rhombohedral Sr3Rh2O6 (R-3c, #167); r²SCAN; shear modulus of elasticity: 62.7 GPa; E: 161 GPa; Poisson ratio: 0.29; volumetric mass density: 6.34 g/cm^3; bulk modulus of elasticity: 126 GPa; Ranganathan–Ostoja-Starzewski anisotropy index: 0.42
CsCl-type FeSi; r²SCAN; incompressibility: 273 GPa [experiment: bulk modulus = 225 GPa (powder, experimental equation of state to 67 GPa)]
Li2Hg2In (P4/mbm); r²SCAN; total DOS at the Fermi energy calculated with SOC: 0.32 per eV per atom
Li2CdSiO4 (Pmn21), at 600 K; r²SCAN; κ_lat (a axis): 4.2 W/mK; b-axis lattice thermal conductivity: 2.1 W/mK; κph ∥ c: 3.2 W/mK
tetragonal CaY2In (P4/mmm, #123); r²SCAN; principal EFG component Vzz at the In site: -2.56 ×10²¹ V/m²; ηQ(In): 0.00; absolute value of eQV_zz/h at the indium nucleus: 47.8 MHz; max. NQR freq. (In): 7.97 MHz
HP-Bi2O3 (P31c); r²SCAN (remark: signs depend on the cell's orientation); piezoelectric strain coefficient d11: 9.9 pC/N; piezoelectric strain coefficient d15: -34.6 pC/N; piezoelectric strain coefficient d31: -8.1 pC/N; piezoelectric strain coefficient d33: 15.3 pC/N
orthorhombic LaCo2AlC (Cmcm, #63); r²SCAN; density of states at the Fermi energy: 0.56 per eV per atom
NaAgPo (P4/nmm); PBEsol+D3(BJ)-ATM+SOC (remark: without LO-TO splitting); top zone-centre optical mode: 163 1/cm